First-principles data

compound	space group	system	functional	remark	result	experiment
ferroelectric LiNbO3	R3c	at 16 GPa	PBEsol	without LO-TO splitting	highest-frequency Γ mode without LO–TO splitting 919 cm^-1	LiNbO3 (R-3) at ambient pressure: highest zone-centre phonon = 738 cm⁻¹ (powder, Raman scattering)
titanium nitride (TiN)	-	uniaxial strain ε = -3.6% along [110]	PBEsol	-	electron-phonon resistivity at 300 K 13.2 μΩ·cm	unstrained TiN (fcc, Fm-3m): resistivity = 21.7 μΩ cm (293 K)
W2VN3	P-6m2	-	PBEsol	doubtful	phonon-limited in-plane resistivity ρ_ab at 300 K 20.92 μΩ·cm	-
layered α-lithium aluminate	-	-	PBEsol	-	average volume per atom 8.1 Å3/atom	LiAlO2 (P41212): volume = 10.52 Å³/atom (diffraction)
GeSi7	P3m1, #156	-	PBEsol	-	lattice parameter a 3.844 angstrom; unit cell dimension c 12.71 angstrom; mass density 2.748 g/cm^3; avg. NN distance r_NN 2.358 angstrom	-
Ti3PO2	P-3m1	-	PBEsol+DMFT at 600 K	-	relative DMFT spectral weight of the magnetic ions at the poorer gap edge (taken as 0 for no gap or a gap set by a wide band) 0.0 %	-
SrZn5	P6/mmm, #191	-	PBE	-	average volume per atom 18.9 Å3/atom	SrZn5 (Pnma): volume = 19.59 Å³/atom (diffraction)
Y2CrO4	I4/mmm	-	r²SCAN+U	-	mass density 5.51 g/cm^3; energy above the convex hull of competing phases 123 meV/atom	-
spinel MgGa2O4	Fd-3m	-	HSE06	-	calculated band gap E_g 5.15 eV	-
Sn2SSe3	P3m1	at 3 GPa	PBE+D3(BJ)	-	relative change in volume ΔV/V_0 -7.102 %	-
KLi2SrH6	Fm-3m, #225	-	r2SCAN	-	magnetic moment 0.00 μB/atom	-
Rb2CdI4	P2_1/m, #11	-	r²SCAN+rVV10	-	E_f -1.29 eV atom⁻¹	-
sodium alanate (NaAlH4)	C2/m, #12	-	PBE	-	magnetic moment 0.00 μB/atom	-
CsSmHf2O6	Pmc2_1, #26	-	r2SCAN	-	total (electronic + ionic) dielectric constant 26.4	-
RbNaCdTe2	I-4m2	-	PBEsol, quasi-harmonic to first order	-	orientationally averaged linear TEC α at T = 300 K (GGA-PBEsol) 32.9 ppm/°C; PBEsol Grüneisen parameter γ at 300 K 1.47; isochoric thermal pressure coefficient at 300 K calculated with the PBEsol functional 1.76 MPa/K	-
LaMn2F7	I4/mmm, #139	-	r2SCAN	-	calculated band gap E_g 3.76 eV	-
KVOF3	Pc, #7	-	r²SCAN+rVV10	-	magnetic moment 0.00 μB/atom	-
CaLa	P4/mmm, #123	-	r²SCAN+D4	-	mean density of states in a window of roughly ±0.4 eV centred on E_F 1.647 states/eV per atom	-
Th2B3S2	I4/mmm, #139	-	r2SCAN	-	E_f -1.10 eV atom⁻¹	-
CeNi2Al5	Immm, #71	-	PBE	-	largest atom-resolved magnetic moment 0.59 μB; volume magnetization μ_0M 0.00 T; Fermi-level spin polarization magnitude 0.0 %; energy by which FM order is favored over the best competing order -2 meV per magnetic atom	-
Heusler YbNi2Sn	-	-	r2SCAN	-	largest atom-resolved magnetic moment 0.47 μB; volume magnetization μ_0M 0.00 T; Fermi-level spin polarization magnitude 0.0 %; energy by which FM order is favored over the best competing order -35 meV per magnetic atom	-
RbNa2TbCl6	R3, #146	-	PBEsol	4f levels left out	calculated band gap E_g 5.22 eV	-
AcCuPb	P6_3/mmc, #194	-	PBEsol	-	E_f -0.37 eV atom⁻¹	-
Na2CaCu2As2	Pm	-	r2SCAN	-	magnetic moment 0.00 μB/atom	-